Computed values

LiBTe₂ (110) (space group I-42d, #122) by r2SCAN meta-GGA -> surface ionization potential 5.19 eV
Hf₂CuZn₃ (space group Pmm2, #25) by r2SCAN meta-GGA -> compression modulus 126 GPa
LaMn₃Sc₄O₁₂ (space group Im-3, #204) by r2SCAN+U -> η_Q(Sc) 0.00, magnitude of e²qQ/h at the Sc site 1.82 MHz, frequency of the uppermost Sc NQR line 0.390 MHz, zz component of the O electric-field-gradient tensor in its principal axis system 4.40 ×10²¹ V/m², η_Q(O) 0.01, magnitude of e²qQ/h at the O site 2.72 MHz
Ca₂Ir₂Sn (space group C2/c, #15) by r2SCAN meta-GGA -> free-carrier plasma frequency 1.92 eV, RMS Fermi velocity 4.16 ×10⁵ m/s, electrical resistivity times electron MFP 62.0 ×10⁻¹⁶ Ω m², lowest plasma frequency ω_p 1.23 eV, largest principal plasma frequency 2.61 eV, resistivity–mean free path product along the best axis 35.5 ×10⁻¹⁶ Ω m²
Zn₂WO₄ (space group C2/c, #15), Li_{Zn} by r2SCAN with HSE06 band edges -> zero-phonon line energy E_ZPL for capture of an electron by the defect with charge 0 1.09 eV, relaxation energy E_rel (electron capture, initial charge 0) 0.66 eV, avg. phonon energy (e⁻ capture at q = 0) 20 meV, lower bound on the Huang–Rhys factor S for electron capture in charge state 0 32.3, classical barrier for electron capture by multiphonon emission at a center of charge 0 0.07 eV
Pt₄S₂Se₃Te₃, Sb_{Te} (site 1 of 3) in a sheet, 1 of 6 replaced by SCAN+rVV10 (remark: doubtful: it includes the strain energy of another functional's geometry) -> energy of substitution 0.09 eV
CuZn₃InS₅ (space group C222₁, #20), elements: metals by r2SCAN meta-GGA -> minimum anti-site pair energy 0.28 eV
Al₂Si₄O₁₀(O₂) (space group P-1, #2) by HSE06 hybrid DFT -> optical dielectric constant 2.38, optical index n 1.54, refractive index anisotropy (Δn) 0.016, normal-incidence reflectance below the band gap 0.045, α_el 16.1 Å³ per formula unit
MnCoAs2 (space group Pmc21) by r2SCAN meta-GGA -> V/N 14.7 Å3/atom
Ti3Pt (space group Pm-3m) by r2SCAN meta-GGA (remark: without LO-TO splitting) -> top zone-centre optical mode 297 cm-1
SmCuPb (space group P6₃mc, #186), n-type carriers by r2SCAN with spin–orbit coupling (remark: The undoped crystal's own electrons and holes change the coefficient by 10 μV/K or more up to 10²¹ per cm³ at 300 K, up to 10²¹ at 600 K and up to 10²¹ at 900 K, and the second set's often at heavier doping and lower temperature too. Those values hang on the overlap, and on giving electrons and holes the same relaxation time. r2SCAN can close a real gap. In the DFT code and without spin-orbit coupling, HSE06 gives these bands no gap) -> thermopower at 600 K for a doping level of 1e+18 cm⁻³ -31 μV K⁻¹, thermopower at 600 K for a doping level of 1e+19 cm⁻³ -32 μV K⁻¹, thermopower at 600 K for a doping level of 1e+20 cm⁻³ -34 μV K⁻¹, thermopower at 600 K for a doping level of 1e+21 cm⁻³ -39 μV K⁻¹
Y2Te3 (space group R-3m), Zr on Y's site by r2SCAN+rVV10 with HSE06 band edges (remark: further charges may be stable) -> ZPL position for hole capture by a center of charge 0 1.19 eV, Franck-Condon shift d_FC for capture of a hole by a center of charge 0 0.18 eV, mean phonon energy E_ph for capture of a hole by the 0 charge state 19 meV, Huang–Rhys factor (lower bound) for hole capture in the 0 charge state 9.0, crossing-point barrier for nonradiative multiphonon hole capture by the center in charge state 0 1.48 eV, peak emission energy E_em for hole capture at charge 0 (if radiative) 1.02 eV
HfMnRhFe (space group F-43m) by mBEEF -> near-Fermi-level density of states (DOS, window half-width ≈ 0.4 eV) 0.823 states/eV per atom, spin polarization ratio near the Fermi energy -5.79 %, max. atomic spin moment m_s 3.716 μB
Rb2K2BeAs2 (space group R-3m) by PET-MAD-S 1.6 (machine-learned potential) -> G_Hill 6.04 GPa, E_VRH 16.19 GPa, C11 30.30 GPa, C12 11.83 GPa, C13 9.12 GPa, C33 31.86 GPa
Sr2MnIrO6 (space group I4/m) by r2SCAN+U -> number of electrons in occupied 3d states per Mn atom 4.9, mean energy of the filled manganese 3d states measured from the Fermi level -4.35 eV, number of electrons in occupied 5d states per Ir atom 6.3, mean energy of the filled iridium 5d states measured from the Fermi level -4.98 eV, number of electrons in occupied 2p states per O atom 5.1, mean energy of the filled oxygen 2p states measured from the Fermi level -3.96 eV
MnP₂O₇ (space group Cmcm, #63) by r2SCAN+U -> calculated minimum direct band gap 2.12 eV
AlVO₄ (space group C222₁, #20), n-type carriers by HSE06 with spin–orbit coupling -> thermopower at 900 K for a doping level of 1e+18 cm⁻³ -839 μV K⁻¹, thermopower at 900 K for a doping level of 1e+19 cm⁻³ -641 μV K⁻¹, thermopower at 900 K for a doping level of 1e+20 cm⁻³ -442 μV K⁻¹, thermopower at 900 K for a doping level of 1e+21 cm⁻³ -244 μV K⁻¹
Y5As4Te (space group C2/m) by r2SCAN+rVV10 -> single-crystal elastic constant C46 -16.8 GPa
Pd₂Au₂Bi, (100) surface slab, slab thickness of about 14 Å, surface indexed in the ordered cell by GGA-PBEsol -> near-Fermi-level density of states (DOS, window half-width ≈ 0.2 eV) 0.522 states/eV per atom
Sr₂AgIn₈ (space group P4/mmm, #123) by r2SCAN meta-GGA -> real part of the dielectric function at 633 nm -22, imaginary part of the dielectric function at 633 nm 17
SrMg4Au2 (space group P42/mnm) by r2SCAN meta-GGA -> 400–700 nm absorption cross section per volume of a sphere in water in the small-particle limit 18 μm²/μm³, 700–1350 nm absorption cross section per volume of a sphere in water in the small-particle limit 3.4 μm²/μm³
TlO3Br (space group R3m) by GGA-PBEsol -> ε_s 17.7
Ti₆SiC₄ (space group Cmcm, #63) by r2SCAN meta-GGA -> DOS at E_F 0.30 per eV per atom
KFePO4 (space group P21/c) by r2SCAN+U shifted to the HSE06 gap -> direct optical absorption onset E_onset at 1 μm⁻¹ 4.37 eV, calculated absorption onset energy minus bandgap 0.62 eV, direct optical absorption onset E_onset at 10 μm⁻¹ 5.96 eV, α_dir(589 nm) 0.00 per μm, ideal PCE at 0.5 μm absorber thickness (direct transitions only) 0.0 %
PrPd₂Si (011) (space group Pnma, #62) by r2SCAN meta-GGA -> surface energy 1.17 J m-2
cotunnite-type MnF₂ (space group Pnma, #62) by r2SCAN with spin–orbit coupling -> magnetic anisotropy energy density 0.27 MJ/m³, magnetic anisotropy energy (MAE) 0.054 meV per magnetic atom
C₂₀H₂₂CuO₄ (space group P-1, #2) by r2SCAN+rVV10 -> V/N 8.8 Å3/atom [observed: volume 9.38 Å³/atom (200 K, diffraction)]
IrTeSe₄ (space group C2/m, #12) by r2SCAN+rVV10 -> L* value 78, a* value 0.00, CIELAB b* (+ yellow, − blue) 2, CIELAB chroma C* 2
LiBiO₃ (space group Pccn, #56) by r2SCAN meta-GGA -> V/N 11.8 Å3/atom
TaMo₂Se₆ (space group C2/m, #12) by r2SCAN+rVV10 -> Ta 5d partial density of states at the Fermi level per eV per Ta atom 0.13, Mo 4d partial density of states at the Fermi level per eV per Mo atom 0.31, Se 4p partial density of states at the Fermi level per eV per Se atom 0.10
Nb₂WCr (space group P4/mmm, #123) by r2SCAN meta-GGA -> number of electrons in occupied 4d states per Nb atom 4.2, mean energy of the filled niobium 4d states measured from the Fermi level -2.18 eV, number of electrons in occupied 5d states per W atom 5.0, mean energy of the filled tungsten 5d states measured from the Fermi level -2.15 eV, number of electrons in occupied 3d states per Cr atom 5.1, mean energy of the filled chromium 3d states measured from the Fermi level -1.58 eV
La₃Ni₂Pd₂Si₄ (space group Immm, #71) by r2SCAN meta-GGA -> unscreened Drude plasma frequency ħω_p 3.47 eV, minimum Drude plasma frequency over polarization directions 3.12 eV, first (lowest) plasmon energy 14.36 eV, plasmonic figure of merit −ε′/ε″ at 633 nm 0.11, solar energy absorption of an opaque layer 46 %, luminous transmittance of a 10 nm thick film 39 %